- tetragonal CuAl₂VN₄ [I4̄2m]: r²SCAN+rVV10 volume 10.6 Å3/atom
- post-perovskite Fe₂O₃ [Cmcm], -2.4% (001) biaxial strain: r²SCAN volume 9.4 Å3/atom [expt.: unstrained Fe2O3 (R-3c): volume = 10.09 Å³/atom (diffraction)]
- triclinic SbB₂CO₆ [P1]: r²SCAN+rVV10 volume 12.4 Å3/atom
- orthorhombic Cu₂AuGaSe₂S₂ [Fmm2], 1:1 superlattice: MACE-MPA-0 (machine-learned potential) volume 21.4 Å3/atom
- Ba5SrTe2Se4 [C2/m]: HSE volume 37.8 Å3/atom
- cubic Sc₂AgGa [Fm3̄m]: rMS-RPBEl volume 19.8 Å3/atom
- tetragonal TaMnPd₆ [P4/mmm]: HSE volume 15.1 Å3/atom
- cubic ordered Mg₀.₂₅Cd₀.₇₅S [P4̄3m]: GGA-PBEsol volume 24.2 Å3/atom
- tetragonal NpCuAsH [P4/nmm]: r²SCAN volume 15.1 Å3/atom
- hexagonal Ca₂Cu₂SiGe [P6̄m2]: mBEEF (remark: doubtful: it relaxed to a cell whose proportions differ from the given one's by over 8%) volume 20.8 Å3/atom
- triclinic Mn₂Au₃Sb₃ [P1]: r²SCAN+rVV10 volume 22.0 Å3/atom
- hexagonal CrRh₂ [P6₃/mmc]: SevenNet-l3i5 (machine-learned potential) volume 13.5 Å3/atom
- beta-cristobalite SiO₂ [Fd3̄m], uniaxial strain ∥ [111]: +1.5%: Tersoff (force field) volume 18.3 Å3/atom [expt.: unstrained SiO2 (Fd-3m): volume = 15.04 Å³/atom (diffraction)]
- orthorhombic Cu₂CdSiTe₄ [Fmm2]: HSE volume 28.2 Å3/atom
- ScTeH [P-6m2]: PET-OMat-S (machine-learned potential) volume 16.8 Å3/atom
- Ag2InBSe4 [I-4]: PET-OMat-S (machine-learned potential) volume 24.1 Å3/atom